Calculated properties

L12 Mn3Ge (Pm-3m, no. 221) | DFT (PBEsol) | elastic constant C12 202.0 GPa | elastic constant C44 140.3 GPa | largest spin moment on one atom 1.672 μB | Poisson's ratio (Hill average) 0.357 | longitudinal speed of sound in a polycrystal 6.014 km/s | transverse speed of sound in a polycrystal 2.834 km/s [expt.: ordered moment 0.87 μB (powder, for Mn, saturation magnetisation per Mn)]
orthorhombic Rh3CuZn4 (Cmcm, no. 63) | PBEsol+DMFT | largest lasting moment of a d shell in the paramagnet 0.040 μB | largest instantaneous moment of a d shell 1.037 μB | mass enhancement of the quasiparticles 1.084
β-Ga2O3, pair made of a calcium substitutional on gallium and a magnesium substitutional on gallium (Ca_{Ga}–Mg_{Ga}) | PBE0 | transition level above valence band (0/-1) 1.42 eV | transition level above valence band (-1/-2) 1.54 eV
Sc3Ga2Al3P8 (Cmm2), +1.6% biaxial strain in the (001) plane | DFT-LDA | electron effective mass 0.32 m_e
monoclinic C3H13CaO11P (P21, no. 4) | r2SCAN+rVV10 | hole mass (along a) 1.0 m_e | hole mass (along b) 7.1 m_e
amorphous Al50Mg29Si21 oxide | r2SCAN with HSE06's shift (remark: a learned potential made the glass) | calculated Tauc gap 5.516 eV | refractive index at 633 nm 1.627
tetragonal Zr6In2C (P4/mmm, no. 123) | r2SCAN meta-GGA | formation energy -0.47 eV/atom
elpasolite Cs2NaYF6 (Fm-3m, no. 225) | HSE06 hybrid DFT | volume 18.9 Å³/atom
Li3BO3 (P21/c) | r2SCAN meta-GGA | electrons per atom (filled shells, B 2p) 1.1 | band centre from the valence band top (filled shells, B 2p) -4.09 eV | electrons per atom (filled shells, O 2p) 5.2 | band centre from the valence band top (filled shells, O 2p) -2.34 eV
triclinic C3H16Cd2N2O14S3 (P-1, no. 2) | r2SCAN+rVV10 | elastic constant (C45) -3.7 GPa | elastic constant (C46) -3.5 GPa | elastic constant (C56) 0.0 GPa
trigonal Mg4CdS5 (P3m1, no. 156) | r2SCAN meta-GGA | spontaneous polarisation 54.1 μC/cm² | switching barrier upper bound 49.2 meV/atom | polar well depth upper bound 44.1 meV/atom | ideal switching field upper bound 20.5 MV/cm | non-polar reference's energy above the crystal 44.1 meV/atom
tetragonal LaMg4Ag2 (P42/mnm, no. 136) | r2SCAN meta-GGA | reflectance (450 nm) 66 % | reflectance (550 nm) 71 % | reflectance (633 nm) 71 % | reflectance (650 nm) 70 %
Sc6MgSb2 (P-62m) | r2SCAN meta-GGA | mean interband ε2 from 800 to 2500 nm 26
FeNiP (P4/nmm) | r2SCAN meta-GGA | electrons per atom (filled shells, Fe 3d) 6.8 | band centre from the Fermi level (filled shells, Fe 3d) -2.85 eV | electrons per atom (filled shells, Ni 3d) 8.9 | band centre from the Fermi level (filled shells, Ni 3d) -2.70 eV | electrons per atom (filled shells, P 3p) 3.9 | band centre from the Fermi level (filled shells, P 3p) -5.64 eV
Hf5Mn4Ru (P4/mmm) | r2SCAN meta-GGA | lattice constant a 3.218 Å | lattice constant c 17.04 Å | density 11.41 g/cm³ | mean distance to the nearest neighbour 2.836 Å | shortest distance between two atoms 2.792 Å
monoclinic Gd4B4O11F2 (C2/c, no. 15), 600 K | r2SCAN meta-GGA | cubic forces at classical thermal displacements percent of harmonic 17 | four phonon percent of heat carrying phonons scattering 16 | tunnelling percent of conductivity 52